Calculations on Zr2TaFe5B2 (space group P4/mbm) with r2SCAN yield an energy above the hull (EAH) of 191 meV atom⁻¹, a cohesion energy of 5.75 eV/atom, an electronic density of states at the Fermi level N(EF) of 0.37 per eV per atom, an unrenormalized Sommerfeld coefficient γ0 of 8.8 mJ/(mol K²), a mass per unit volume of 9.32 g/cc and a ΔHf (incl. SOC) of -0.246 eV/atom.

Calculations on β-Y2Si2O7 (space group C2/m) with r2SCAN yield a CV,m at 50 K of 24 J/(mol K), a CV,m at 100 K of 73 J/(mol K), a CV,m at 200 K of 145 J/(mol K), a CV,m at 298 K of 187 J/(mol K), a CV,m at 600 K of 242 J/(mol K) and a CV,m at 1000 K of 262 J/(mol K).

With PBEsol, we obtain for MgBePN3 (space group Cm) an orientationally averaged electronic relative permittivity εr,∞ of 4.489, an average linear CTE at 300 K of 7.149 10⁻⁶/K, a Grüneisen γ(300 K) of 1.457, a constant-pressure heat capacity at 300 K of 89.10 J/(mol K), an entropy at 298.15 K of 63.06 J/(mol K) and a long-wavelength refractive index n∞ averaged over polarisation directions of 2.119.

With PBEsol+DMFT, we obtain for IrRhAu4Zn10 (space group Cmmm) an electronic heat capacity coefficient of 9.70 mJ/(mol K²).

Calculations on BaMg5Au3 (space group Cmcm) with r2SCAN yield an energy above the hull (EAH) of 21 meV atom⁻¹, a cohesion energy of 2.85 eV/atom, an electronic density of states at the Fermi level N(EF) of 0.53 per eV per atom, an unrenormalized Sommerfeld coefficient γ0 of 11.16 mJ/(mol K²), a mass per unit volume of 6.62 g/cc and a ΔHf (incl. SOC) of -0.553 eV/atom.

With r2SCAN, we obtain for Ag3Zn4Al2 (space group C2/m) an energy above the hull (EAH) of 53 meV atom⁻¹, a cohesion energy of 2.40 eV/atom, an electronic density of states at the Fermi level N(EF) of 0.28 per eV per atom, an unrenormalized Sommerfeld coefficient γ0 of 5.85 mJ/(mol K²) and a mass per unit volume of 7.59 g/cc.

Calculations on Sr3Ca3CuNi4O15 (space group P1) with harmonic phonons (r2SCAN, with PBEsol+U's Born charges) yield a high-to-low edge ratio of the lowest-lying vibrational band gap at the r2SCAN level (1 if no gap opens) of 1.02, a ZPVE (r²SCAN) of 64.6 meV atom⁻¹, a r2SCAN vibrational entropy at 298 K of 515 J/(mol K) and a harmonic vibrational heat capacity at 298 K calculated with r2SCAN of 502 J/(mol K).

Calculations on BaGeSe3 (space group Cmce) with r2SCAN+rVV10 yield a CV,m at 50 K of 58.5 J/(mol K), a CV,m at 100 K of 92.0 J/(mol K), a CV,m at 200 K of 113.5 J/(mol K), a CV,m at 298 K of 119.0 J/(mol K), a CV,m at 600 K of 123.5 J/(mol K) and a CV,m at 1000 K of 124.0 J/(mol K).

With r2SCAN+U+rVV10, we obtain for KNiBr4 (space group P-1) an energy above the hull (EAH) of 123 meV atom⁻¹, an electronic density of states at the Fermi level N(EF) of 0.26 per eV per atom, an unrenormalized Sommerfeld coefficient γ0 of 3.72 mJ/(mol K²) and a mass per unit volume of 4.15 g/cc.

Calculations on La3RhBi (space group Cmcm) with r2SCAN+rVV10 yield an energy above the hull (EAH) of 65 meV atom⁻¹, a cohesion energy of 5.05 eV/atom, an electronic density of states at the Fermi level N(EF) of 0.88 per eV per atom, an unrenormalized Sommerfeld coefficient γ0 of 10.35 mJ/(mol K²), a mass per unit volume of 7.82 g/cc and a ΔHf (incl. SOC) of -0.828 eV/atom.

With r2SCAN+rVV10, we obtain for amorphous Sn77Zr23 oxide (remark: a learned potential made the glass) a vibrational entropy at 300 K of 2.33 k_B per atom and a ZPVE of 68.7 meV atom⁻¹.

Calculations on Ca3IrGe3 (space group Cmcm) with r2SCAN yield an energy above the hull (EAH) of 39 meV atom⁻¹, a cohesion energy of 4.29 eV/atom, an electronic density of states at the Fermi level N(EF) of 0.42 per eV per atom, an unrenormalized Sommerfeld coefficient γ0 of 7.00 mJ/(mol K²), a mass per unit volume of 5.78 g/cc and a ΔHf (incl. SOC) of -0.715 eV/atom.

With r2SCAN, we obtain for V3CrFe2 (space group P4/mmm) an energy above the hull (EAH) of 11 meV atom⁻¹, a cohesion energy of 4.54 eV/atom, an electronic density of states at the Fermi level N(EF) of 0.62 per eV per atom, an unrenormalized Sommerfeld coefficient γ0 of 8.76 mJ/(mol K²) and a mass per unit volume of 6.84 g/cc.

Calculations on LiB(OH)4 (space group Pbca) with r2SCAN yield a CV,m at 50 K of 13 J/(mol K), a CV,m at 100 K of 36 J/(mol K), a CV,m at 200 K of 78 J/(mol K), a CV,m at 298 K of 113 J/(mol K), a CV,m at 600 K of 173 J/(mol K) and a CV,m at 1000 K of 203 J/(mol K).

With r2SCAN, we obtain for MnPd4 (space group I4/m) an energy above the hull (EAH) of 9 meV atom⁻¹, a cohesion energy of 4.22 eV/atom, an electronic density of states at the Fermi level N(EF) of 0.97 per eV per atom, an unrenormalized Sommerfeld coefficient γ0 of 11.40 mJ/(mol K²) and a mass per unit volume of 10.71 g/cc.

In experiments on IrSn4 (I41/acd), the Sommerfeld coefficient is 5.5 mJ/(mol K²) (below 2.5 K, by specific heat, on a single crystal). With Eliashberg theory (on r2SCAN's linear response, with PBEsol's spin-orbit correction), we obtain for alpha-IrSn4 (spin-orbit: if heavy) an isotropic Eliashberg Tc (r2SCAN, SOC-corrected where applicable) of 0.0 K, an anisotropic Migdal–Eliashberg critical temperature Tc (r²SCAN, SOC-corrected where applicable) of 0.0 K, an electron-phonon coupling strength from r²SCAN with any correction for spin-orbit interaction of 0.34, a logarithmic average phonon frequency ω_log in r2SCAN, including any spin-orbit correction of 11.5 meV, a r2SCAN electronic specific heat coefficient γ, including any spin-orbit correction of 4.06 mJ/(mol K²) and an electron–phonon coupling constant times mean square phonon energy of 59 meV².

Calculations on MoN2F5 (space group Immm) with r2SCAN+U+rVV10 yield a vibrational entropy at 50 K of 43.2 J/(mol K), a vibrational entropy at 100 K of 101.6 J/(mol K), a vibrational entropy at 200 K of 189.6 J/(mol K), a vibrational entropy at 298 K of 251.2 J/(mol K), a vibrational entropy at 600 K of 372.8 J/(mol K) and a vibrational entropy at 1000 K of 468.0 J/(mol K).

Calculations on NaTbS2 (space group R-3m) with r2SCAN yield a vibrational entropy at 50 K of 12.0 J/(mol K), a vibrational entropy at 100 K of 40.8 J/(mol K), a vibrational entropy at 200 K of 92.4 J/(mol K), a vibrational entropy at 298 K of 128.4 J/(mol K), a vibrational entropy at 600 K of 195.6 J/(mol K) and a vibrational entropy at 1000 K of 246.0 J/(mol K).

Calculations on Hf6Fe2N (space group P21/c) with r2SCAN yield an energy above the hull (EAH) of 118 meV atom⁻¹, a cohesion energy of 6.25 eV/atom, an electronic density of states at the Fermi level N(EF) of 0.65 per eV per atom, an unrenormalized Sommerfeld coefficient γ0 of 13.68 mJ/(mol K²), a mass per unit volume of 12.63 g/cc and a ΔHf (incl. SOC) of -0.447 eV/atom.

With PBEsol+DMFT, we obtain for LuCoAl2 (space group Cmcm) an electronic heat capacity coefficient of 7.864 mJ/(mol K²).

With r2SCAN, harmonic, we obtain for Ta2V3Si (space group P6_3/mmc) a high-to-low edge ratio of the lowest-lying vibrational band gap at the r2SCAN level (1 if no gap opens) of 1.1, a ZPVE (r²SCAN) of 38.7 meV atom⁻¹ and a r2SCAN vibrational entropy at 298 K of 172.8 J/(mol K).

Calculations on HfNiGa2 (space group Cmcm) with r2SCAN yield an energy above the hull (EAH) of 0.0 meV atom⁻¹, a cohesion energy of 4.75 eV/atom, an electronic density of states at the Fermi level N(EF) of 0.45 per eV per atom, an unrenormalized Sommerfeld coefficient γ0 of 4.24 mJ/(mol K²), a mass per unit volume of 10.43 g/cc and a ΔHf (incl. SOC) of -0.575 eV/atom.

Calculations on Na5Pr4Ge4O16F (space group I-4) with r2SCAN yield a vibrational entropy at 50 K of 54 J/(mol K), a vibrational entropy at 100 K of 198 J/(mol K), a vibrational entropy at 200 K of 480 J/(mol K), a vibrational entropy at 298 K of 702 J/(mol K), a vibrational entropy at 600 K of 1161 J/(mol K) and a vibrational entropy at 1000 K of 1527 J/(mol K).

With r2SCAN, we obtain for La2Sc2Si2C (space group I4/mmm) an energy above the hull (EAH) of 0.0 meV atom⁻¹, a cohesion energy of 5.54 eV/atom, an electronic density of states at the Fermi level N(EF) of 0.08 per eV per atom, an unrenormalized Sommerfeld coefficient γ0 of 1.40 mJ/(mol K²) and a mass per unit volume of 4.52 g/cc.